First-principles data

r²SCAN predicts that the random-alloy phase of Mg$_{0.75}$Zn$_{0.25}$GeAs$_{2}$ (space group I$\bar{4}$2d) has a volume of 24.1 Å³/atom.
r²SCAN gives CrMn6P4 (space group P-6m2) a unscreened plasma energy of free electrons of 2.38 eV, a least unscreened plasma energy over polarisations of 2.31 eV, a lowest plasmon of 21.15 eV, a sunlight absorbed by an opaque piece of 47 %, a daylight through a 10 nm film of 23 % and a width of hyperbolic range of 0.00 eV.
r2SCAN with HSE06 band edges gives a vacancy on the O sublattice (VO) in CaCu$_{2}$O$_{4}$ (space group I4$_{1}$/a) (in equilibrium with the host's decomposition products) (remark: further charges may be stable) a formation energy with Fermi level at valence band top (charge +2) of -1.16 eV, a formation energy with Fermi level at valence band top (charge +1) of -0.44 eV and a formation energy with Fermi level at valence band top (charge 0) of 1.32 eV.
PET-MAD-S 1.6 (machine-learned potential) gives Zr$_{2}$P$_{2}$O (space group C2/m) a lowest optical phonon at the zone centre (negative if imaginary) of 93.05 cm⁻¹.
r²SCAN gives VWGe$_{2}$Si$_{2}$ (space group C2/m) an electron-phonon coupling constant λ of 0.219 and an electrons' mean free path at 300 K of 10.37 nm.
r²SCAN predicts that CaNiGeH (space group P4/nmm) has an electrons per atom (filled shells, H 1s) of 1.6 and a band centre from the Fermi level (filled shells, H 1s) of -3.55 eV.
r²SCAN predicts that scheelite CsRuO₄ has an energy above hull of 0.0 meV/atom, a cohesive energy of 4.29 eV/atom and a density of 3.94 g/cm³.
HSE06 with spin–orbit coupling gives the GaSb$_{0.3125}$P$_{0.6875}$/AlAs interface grown on GaAs(001) a hole barrier from the first layer into the second of 0.744 eV, a calculated first layer's gap of 1.456 eV and a calculated second layer's gap of 1.971 eV.
r2SCAN+rVV10 gives CrPTeS$_{3}$ (space group C2/m) (evaluated at temperature T = 600 K) a median speed (heat carriers along the worst direction) of 1.2 km/s and a median lifetime (heat carriers along the worst direction) of 22 ps.
r2SCAN shifted to the HSE06 gap predicts that Sc2SnS4 (space group Cmcm) has a calculated onset above band gap of 0.69 eV, an onset of direct absorption at 10 per μm of 2.88 eV, a direct absorption at 589 nm of 4.2 per μm and an efficiency of an ideal solar cell 0.5 μm thick by direct absorption of 13.9 %.
r²SCAN gives TiTa$_{3}$B$_{8}$ (space group P6/mmm) an electrons per atom (filled shells, Ti 3d) of 2.9, a band centre from the Fermi level (filled shells, Ti 3d) of -3.68 eV, an electrons per atom (filled shells, Ta 5d) of 4.0, a band centre from the Fermi level (filled shells, Ta 5d) of -5.05 eV, an electrons per atom (filled shells, B 2p) of 2.5 and a band centre from the Fermi level (filled shells, B 2p) of -6.57 eV.
PBEsol predicts that ordered BaAs$_{0.25}$P$_{2.75}$ (space group P1) has a lowest optical phonon at the zone centre (negative if imaginary) of 53.08 cm⁻¹.
r2SCAN+rVV10 predicts that In$_{4}$BiTe$_{2}$ (space group I4$_{1}$/amd) has a states at the Fermi level per eV per atom of its element (In 5s) of 0.21, a states at the Fermi level per eV per atom of its element (In 5p) of 0.24, a states at the Fermi level per eV per atom of its element (Bi 6s) of 0.062, a states at the Fermi level per eV per atom of its element (Bi 6p) of 0.49, a states at the Fermi level per eV per atom of its element (Te 5s) of 0.028 and a states at the Fermi level per eV per atom of its element (Te 5p) of 0.25.
r2SCAN+rVV10 predicts that Hg$_{3}$BeSe$_{4}$ (space group I$\bar{4}$2m) has a mean on site force constant (Hg) of 69 N/m, a mean on site force constant (Be) of 102 N/m and a mean on site force constant (Se) of 123 N/m.
HSE06 gives CrSbS$_{3}$ (space group Pnma) a calculated least direct gap of 2.10 eV and a calculated band gap with spin-orbit coupling of 1.60 eV. In the lab, it shows a band gap of 0.9 eV (resistivity against temperature).
a dielectric-dependent hybrid with spin–orbit coupling gives the β-Ga$_{2}$O$_{3}$/β-Ga$_{1.25}$Al$_{0.75}$O$_{3}$ interface grown on β-Ga$_{2}$O$_{3}$(001) (remark: this method failed a lab check: barrier for holes) a hole barrier from the first layer into the second of 0.0398 eV.
r²SCAN predicts that NbV3C2As2 (space group P3m1) has a permittivity at 633 nm (ε1) of -1.6 and a permittivity at 633 nm (ε2) of 22.
r2SCAN+U predicts that AgCrF6 (space group P-1) has a bulk modulus of 31 GPa.
HSE06 gives La$_{4}$Ga$_{2}$O$_{9}$ (space group P2$_{1}$/c) a formation energy of -3.08 eV/atom.
r²SCAN predicts that Al2PAs (space group R-3m) has a mean electron effective mass of 0.22 m_e.
r²SCAN gives La3Pd3Al (space group Cmcm) a nearest neighbours (Pd–Al) of 2.60 Å, a nearest neighbours (Pd–Pd) of 2.90 Å and a nearest neighbours (La–Pd) of 3.09 Å.
r²SCAN gives TlGaMo$_{2}$O$_{8}$ (space group P$\bar{3}$m1) a mean electron effective mass of 3.20 m_e.
r²SCAN predicts that Li8SnO6 (space group R-3) has a mean on site force constant (Li) of 90 N/m, a mean on site force constant (Sn) of 440 N/m and a mean on site force constant (O) of 176 N/m.
r2SCAN+U predicts that Zn$_{3}$Mn$_{2}$Ta$_{4}$O$_{16}$ (space group P1) has an elastic constant (C11) of 250 GPa, an elastic constant (C12) of 91.7 GPa, an elastic constant (C13) of 72.8 GPa, an elastic constant (C22) of 224 GPa, an elastic constant (C23) of 102 GPa and an elastic constant (C33) of 186 GPa.